DFT results

1. 2H-AlN, P = 20 GPa: PET-OMAD-S (machine-learned potential) lowest ω$_{opt}$(Γ) (< 0 if imaginary) 215.8 cm⁻¹, mean coefficient of linear thermal expansion at T = 300 K 1.306 ppm/°C, CTE perpendicular to c at 300 K 2.058 ppm/°C, linear expansion coefficient α$_{∥c}$ at 300 K -0.200 ppm/°C, Gruneisen gamma at 300 K 0.434, C$_p$ at 300 K 28.32 J/(mol K); vs expt.: AlN (hexagonal, P63mc) at ambient pressure: linear thermal expansion coefficient 5.7 10⁻⁶/K, linear thermal expansion coefficient 5.27 10⁻⁶/K (in the basal plane, 293 to 1073 K), linear thermal expansion coefficient 4.15 10⁻⁶/K (along c); AlN (wurtzite, P63mc) at ambient pressure: heat capacity 30.1 J/(mol K) (298 K)
2. wolframite-type ScTaO$_4$ (space group P2/c): PET-MAD corrected by r2SCAN, by thermodynamic integration T$_m$ 2002 K, ΔH$_{fus}$ (DFT-corrected potential) 122.4 kJ/mol, relative volume change upon melting from a DFT-corrected interatomic potential 11.1 %; vs expt.: melting point 2573 K
3. K$_2$LiCuSi$_4$ (space group Ama2): a learned potential, harmonic, on a structure that the potential relaxed and DFT didn't upper-to-lower edge frequency ratio of the lowest phonon band gap (machine-learning potential, 1 if no gap) 1.06, zero-point energy from a machine-learned potential 38.1 meV/atom, vibrational entropy at 298 K from a machine-learning potential 256.0 J/(mol K)
4. Na2Pd3Ge5 (space group Ibam): a learned potential, quasi-harmonic to first order, at constant pressure, on a structure that the potential relaxed and DFT didn't constant-pressure heat capacity at 300 K from a machine-learning potential 244 J/(mol K)
5. B2 MgAg (space group Pm$\bar{3}$m), P = 2.5 GPa: DFT-PBEsol mean coefficient of linear thermal expansion at T = 300 K 17.37 ppm/°C, Gruneisen gamma at 300 K 1.914, C$_p$ at 300 K 48.76 J/(mol K), absolute entropy at 298.15 K 72.80 J/(mol K); vs expt.: MgAg (Pm-3m) at ambient pressure: heat capacity 48.8 J/(mol K) (290 to 373 K, mean over 17-100 C); MgAg (Pm-3m) at ambient pressure: linear thermal expansion coefficient 21 10⁻⁶/K (293 K)
6. AlB2-type NbB$_2$ (space group P6/mmm): PBEsol with the coupling to phonons Sommerfeld coefficient 4.06 mJ/(mol K²); vs expt.: Sommerfeld coefficient 2.22 mJ/(mol K²) (roughly, below 10 K, by relaxation calorimetry, on a polycrystal)
7. B$_2$O$_3$-II: r2SCAN, harmonic, at constant volume harmonic vibrational heat capacity at 298 K calculated with r2SCAN 55.5 J/(mol K); vs expt.: B2O3 (phase not stated): heat capacity 62.593 J/(mol K) (298.15 K, crystalline)
8. rock-salt AgBr (space group Fm$\bar{3}$m), element: Ag: a learned potential, harmonic, at constant volume, on a structure that the potential relaxed and DFT didn't harmonic vibrational heat capacity at T = 298 K using a machine-learning force field (MLFF) 49.2 J/(mol K); vs expt.: heat capacity 52.4 J/(mol K) (298 K)
9. CaPb$_3$F$_8$ (space group Pm$\bar{3}$m): PBEsol, harmonic harmonic ZPVE at the GGA-PBEsol level 32.3 meV/atom, S$_{vib}$ (298 K, PBEsol) 406 J/(mol K), vibrational heat capacity at 298 K from PBEsol harmonic phonon calculations 280 J/(mol K)
10. Li$_2$CaSnS$_4$ (space group I$\bar{4}$2m): a learned potential, harmonic, at constant volume, on a structure that the potential relaxed and DFT didn't harmonic vibrational heat capacity at T = 298 K using a machine-learning force field (MLFF) 176.0 J/(mol K)
11. SmThB4C4 (space group P4/m): PBEsol, quasi-harmonic to first order, at constant pressure isobaric heat capacity C$_p$ at 300 K (PBEsol) 148 J/(mol K)
12. ZrRuNiSi$_2$ (space group I$\bar{4}$m2): PET-OMAD-S (machine-learned potential) lowest ω$_{opt}$(Γ) (< 0 if imaginary) 141.1 cm⁻¹, mean coefficient of linear thermal expansion at T = 300 K 8.524 ppm/°C, Gruneisen gamma at 300 K 1.831, C$_p$ at 300 K 110.10 J/(mol K), absolute entropy at 298.15 K 128.20 J/(mol K)